{"formula": "Li2MgGeSe4 (orthorhombic diamond-like, Pmn21, 16 atoms per cell, single crystal, 153 K, single-crystal XRD)", "source": "experimental", "unit-cell volume [Å³]": 384.3}
{"formula": "Mo3Ir (A15, Pm-3n, 8 atoms per cell)", "source": "experimental", "unit-cell volume [Å³]": 122.6}
{"formula": "BaCl2 (fluorite, Fm-3m, 12 atoms per cell)", "source": "experimental", "unit-cell volume [Å³]": 395.4}
{"formula": "BiI3 (rhombohedral layered, R-3, hexagonal axes, Z = 6, hexagonal setting, X-ray diffraction)", "source": "experimental", "unit-cell volume [Å³]": 1016}
{"formula": "PrB6 (cubic, Pm-3m, 7 atoms per cell)", "source": "experimental", "unit-cell volume [Å³]": 71.37}
{"formula": "NiMgBi (C1, F-43m, 12 atoms per cell)", "source": "experimental", "unit-cell volume [Å³]": 232.6}
{"formula": "Sb2Pb2O7 (Ima2, 44 atoms per cell, diffraction)", "source": "experimental", "unit-cell volume [Å³]": 613.1}
{"formula": "LiF (fcc, Fm-3m, Z = 4, 0 K, extrapolated from room temperature to static limit, zero-point motion removed)", "source": "experimental", "unit-cell volume [Å³]": 63.52}
{"formula": "Cd3Pr (probably Fe3Al type (D0_3), Fm-3m, 16 atoms per cell, originally reported as B32 structure)", "source": "experimental", "unit-cell volume [Å³]": 373.2}
{"formula": "Li3Ni2SbO6 (C2/m, Z = 2, 298 K, diffraction)", "source": "experimental", "unit-cell volume [Å³]": 225.7}
{"formula": "AgC3N4H2 (Pna21, 80 atoms per cell, 298 K, diffraction)", "source": "experimental", "unit-cell volume [Å³]": 924.6}
{"formula": "Pu2C3 (C3Pu2 type, I-43d, 40 atoms per cell)", "source": "experimental", "unit-cell volume [Å³]": 537.4}